First-principles data

- cubic osmium diselenide (OsSe2) in Pa-3, cubic: DFT-PBEsol linear CTE α_avg (300 K) 6.208 ppm/K, Gruneisen gamma at 300 K 1.549, C_P(T = 300 K) 69.72 J/(mol K), entropy at 298.15 K 84.51 J/(mol K)
- cubic PdIn2 in Fm-3m, cubic: DFT-r2SCAN linear CTE α_avg (300 K) 14.10 ppm/K, Gruneisen gamma at 300 K 2.036, C_P(T = 300 K) 75.54 J/(mol K), entropy at 298.15 K 128.34 J/(mol K)
- cubic Sc4Pt4Bi3Sb in P-43m, cubic: DFT-r2SCAN linear CTE α_avg (300 K) 9.285 ppm/K, Gruneisen gamma at 300 K 1.781, C_P(T = 300 K) 290.2 J/(mol K), entropy at 298.15 K 449.0 J/(mol K)
- cubic ordered LiAlSi0.25Ge0.75 in P-43m, cubic: PET-OMAD-S (machine-learned potential) linear CTE α_avg (300 K) 13.42 ppm/K, Gruneisen gamma at 300 K 1.154, C_P(T = 300 K) 66.24 J/(mol K), entropy at 298.15 K 72.30 J/(mol K)
- Ag3AuIn8 in Pm-3m: PET-OMAD-S (machine-learned potential) linear CTE α_avg (300 K) 23.89 ppm/K, Gruneisen gamma at 300 K 2.455, C_P(T = 300 K) 309.1 J/(mol K), entropy at 298.15 K 575.0 J/(mol K)
- B2 YAl: PET-OMAD-S (machine-learned potential) linear CTE α_avg (300 K) 13.65 ppm/K, Gruneisen gamma at 300 K 1.448, C_P(T = 300 K) 47.48 J/(mol K), entropy at 298.15 K 65.10 J/(mol K)
- cubic ordered K0.25Na1.75Se in P-43m, cubic: PET-OMAD-S (machine-learned potential) linear CTE α_avg (300 K) 30.48 ppm/K, Gruneisen gamma at 300 K 1.441, C_P(T = 300 K) 75.09 J/(mol K), entropy at 298.15 K 117.09 J/(mol K)
- tetragonal CuIn3P2Se2 in P-4m2, tetragonal: DFT-r2SCAN linear CTE α_avg (300 K) 6.643 ppm/K, Gruneisen gamma at 300 K 0.860, C_P(T = 300 K) 186.88 J/(mol K), entropy at 298.15 K 285.36 J/(mol K)
- Mo in Im-3m: DFT-PBEsol linear CTE α_avg (300 K) 5.011 ppm/K, Gruneisen gamma at 300 K 1.651, C_P(T = 300 K) 23.79 J/(mol K), entropy at 298.15 K 28.79 J/(mol K) [experimental value: linear thermal expansion coefficient = 4.8 10⁻⁶/K (bcc, 273 to 373 K), Grüneisen parameter = 1.57 (bcc), heat capacity = 24.06 J/(mol K) (bcc, 298.15 K), standard entropy = 28.7 J/(mol K) (298.15 K, evaluated compilation)]
- monoclinic ordered Si0.75Ge0.25O2 in C2, monoclinic: DFT-r2SCAN linear CTE α_avg (300 K) 19.75 ppm/K, Gruneisen gamma at 300 K 0.534, C_P(T = 300 K) 46.65 J/(mol K), entropy at 298.15 K 47.64 J/(mol K)
- tetragonal BeGeP2 in I-42d, tetragonal: DFT-PBEsol linear CTE α_avg (300 K) 4.432 ppm/K, Gruneisen gamma at 300 K 0.629, C_P(T = 300 K) 78.96 J/(mol K), entropy at 298.15 K 80.24 J/(mol K)
- CrB-type SrSi in Cmcm: DFT-r2SCAN linear CTE α_avg (300 K) 13.00 ppm/K, Gruneisen gamma at 300 K 1.293, C_P(T = 300 K) 47.92 J/(mol K), entropy at 298.15 K 66.66 J/(mol K)